crystal & space group & case & theory & remark & result & lab value \\
\hline
LaCrS$_3$ & Pnma & - & DFT-HSE06 & - & theoretical min. direct gap 1.06 eV & - \\
Zr$_6$Sb$_2$P & P$\bar{6}$2m & - & DFT-r2SCAN & - & single-crystal elastic constant C11 188 GPa; single-crystal elastic constant C12 98.3 GPa; single-crystal elastic constant C13 94.6 GPa; single-crystal elastic constant C33 180 GPa; single-crystal elastic constant C44 74.7 GPa & - \\
Ni$_2$PdF$_6$ & P4$_2$/mnm & at 300 K & r²SCAN+U & - & κ$_{lat}$ 8.9 W/mK; lattice thermal conductivity without isotope scattering 9.1 W/mK; polycrystalline lattice thermal conductivity (100 nm grain size) 6.4 W/mK; lattice thermal diffusivity α$_L$ 3.1 mm²/s; volumetric heat capacity at constant volume 2.92 MJ/(m³ K); heat-capacity-weighted mean anharmonic linewidth relative to frequency (%) 1.6 & - \\
Cu$_3$Ga$_3$SiSe$_8$ & P$\bar{4}$ & - & r²SCAN shifted to the HSE06 gap & - & theoretical absorption onset energy minus bandgap 0.04 eV; photon energy at which the direct absorption coefficient reaches 10 μm⁻¹ 2.79 eV; direct contribution to the absorption coefficient at 589 nm 2.3 per μm; photovoltaic efficiency limit of a 0.5 μm film from direct optical transitions 21.5 % & - \\
HfCoZnAl & F$\bar{4}$3m & - & DFT-r2SCAN & - & wavelength of the dip in reflectivity 430 nm; reflectivity at the bottom of the spectral dip 46 % & - \\
Ba$_2$Sc$_2$Ge$_2$O & I4/mmm & - & r²SCAN+rVV10 & - & n(Ge 4p) per atom summed over filled states 3.8; germanium 4p band centre (filled states only, Fermi level at zero) -1.70 eV; n(O 2p) per atom summed over filled states 5.0; oxygen 2p band centre (filled states only, Fermi level at zero) -5.59 eV & - \\
I4/mcm Ta2Ni(211) on Fm-3m Mg2Si(110) & - & - & r²SCAN+rVV10 & - & shortest interfacial contact distance 2.27 angstrom; dipole potential step across the interface 0.36 eV & - \\
Ca7MgTi8Te8O48 & P312 & - & r²SCANh & - & ΔH$_f$ -2.42 eV per atom & - \\
Mg$_2$Ir & I4/mcm & - & DFT-r2SCAN & - & ΔH$_f$ -0.34 eV per atom & - \\
monoclinic ZrO2 & P21/c & Cl on O's site next to Ta on Zr's site & PBE0 & - & metastable (-1/0) acceptor level above the valence band 5.46 eV; metastable (-2/-1) double acceptor level above the valence band 5.38 eV & - \\
Ni$_2$MnAl & Fm$\bar{3}$m & - & DFT-r2SCAN & - & largest site-resolved magnetic moment 3.63 μ_B; magnetisation μ$_{0M}$ 1.16 T; absolute spin polarisation at the Fermi level 56 %; E(lowest non-FM order) − E(FM) 48 meV per magnetic atom & - \\
PdPtGa$_2$ & P2$_1$ & - & DFT-r2SCAN & - & optical dielectric constant (real part, 633 nm) 8.6; imaginary part of the dielectric function at 633 nm 22 & - \\
KGaTe$_2$ & I$\bar{4}$2d & - & TM & - & average volume per atom 34.3 Å3/atom & - \\
CdP$_4$ & P2$_1$/c & germanium on the phosphorus site, site 4e at 0.4 0.6 0.1, in the growth that favours it most & r²SCAN with HSE06 band edges & - & E$_{form}$ (E$_F$ at midgap) 0.15 eV & - \\
B2 MnRh & - & - & DFT-PBEsol & - & average volume per atom 13.3 Å3/atom & volume 14.20 Å³/atom (diffraction) \\
Sc$_6$SnTe$_5$ & C2/m & - & r²SCAN+rVV10 & - & Drude plasma energy ħΩ_p 3.73 eV; rms electron group velocity at E$_F$ 4.73 ×10⁵ m/s; ρ$_0$ × λ 17.7 ×10⁻¹⁶ Ω m²; minimum unscreened plasma frequency 3.46 eV; Drude plasma energy (maximum over directions) 3.87 eV; best-axis ρλ 16.6 ×10⁻¹⁶ Ω m² & - \\
Li$_5$RuO$_6$ & C2/m & - & DFT-HSE06 & - & theoretical min. direct gap 1.05 eV & - \\
MgCd2ZnO4 & Imma & - & DFT-r2SCAN & - & Zn rms displacement from equilibrium along a, ⟨u_a²⟩^(1/2), at 298 K 0.078 angstrom; rms vibrational amplitude of Zn in the b direction at 298 K 0.080 angstrom; r.m.s. amplitude of thermal vibration of Zn along the c-axis at T = 298 K 0.081 angstrom; O rms displacement from equilibrium along a, ⟨u_a²⟩^(1/2), at 298 K 0.080 angstrom; rms vibrational amplitude of O in the b direction at 298 K 0.081 angstrom; r.m.s. amplitude of thermal vibration of O along the c-axis at T = 298 K 0.081 angstrom & - \\
CaAl$_2$SiO$_6$ & Cc & - & DFT-r2SCAN & - & isochoric specific heat capacity (298 K) 0.752 kJ/(kg K) & - \\
ZrTi$_3$C$_2$S$_2$(11$\bar{2}$0) slab & P3m1 & 4.8 Å film & DFT-PBEsol & - & surface energy 2.43 J/m² & - \\
La3NbO7 & Pnma & - & DFT-r2SCAN & - & lanthanum phonon band centre 134 cm-1; niobium phonon band centre 247 cm-1; oxygen phonon band centre 371 cm-1 & - \\
Sr$_2$PdAu$_3$Sn$_4$ & P$\bar{4}$m2 & - & DFT-r2SCAN & - & average Bader volume per Sr atom 20.2 Å^3; average Bader volume per Pd atom 23.7 Å^3; average Bader volume per Au atom 28.5 Å^3; average Bader volume per Sn atom 24.3 Å^3 & - \\
Sn (101) on Zr (10$\bar{1}$1), fit 3 & - & - & r²SCAN+rVV10 & - & work of separation W$_{sep}$ 3.10 J/m²; shortest interfacial contact distance 2.98 angstrom; junction contact potential 0.275 eV & - \\
ordered BaSe$_{0.75}$S$_{0.25}$ & R$\bar{3}$m & - & r²SCAN+rVV10 & - & energy separation ΔE to the next valence band 0.00 eV & - \\
Ba$_2$RuFeO$_6$ & Fm$\bar{3}$m & - & DFT (LDA) & - & total magnetic moment per atom 0.52 μB per atom & - \\
Ca8CuGa2 & C2/m & - & DFT-r2SCAN & - & Ga quadrupolar coupling magnitude 20.5 MHz; highest nuclear quadrupole resonance frequency of gallium 10.7 MHz & - \\
ordered Sn$_{0.75}$Ge$_{0.25}$O$_2$(011) slab & Immm & 2 O termination above SnGe and, on the other side, 2 O termination above 2 Sn & DFT-r2SCAN & - & mean surface energy γ 1.34 J/m²; azimuthally averaged mean surface stress (tensile > 0) 2.1 N/m & - \\
VMo$_3$Ga$_2$C$_2$ & P3m1 & - & DFT-r2SCAN & - & average interband dielectric loss factor ε″ over the 800–2500 nm band 33 & - \\
CoNi$_4$Fe$_3$ & Cmm2 & - & DFT-PBEsol & - & ΔH$_f$ -0.01 eV per atom & - \\
Ta$_3$Co$_5$ & Cmcm & - & DFT-r2SCAN & - & Ta 5d contribution to N(E$_F$) in states per eV per Ta atom 0.47; Co 3d contribution to N(E$_F$) in states per eV per Co atom 0.39 & - \\
AgBi$_2$TaO$_6$ & P2$_1$/c & - & DFT-r2SCAN & - & band gap pressure coefficient -23.5 meV/GPa; theoretical change in band gap per unit volumetric strain 1.57 eV; theoretical hydrostatic deformation potential of the lowest direct gap (dE/d ln V) 1.93 eV; incompressibility K 66.7 GPa & - \\
Ge$_{31}$Se$_{34}$Si$_{35}$ glass & - & - & r²SCAN with HSE06's shift & a learned potential made the glass; this method failed a lab check: Tauc gap, between like materials & theoretical E$_g$ (Tauc) 1.124 eV & - \\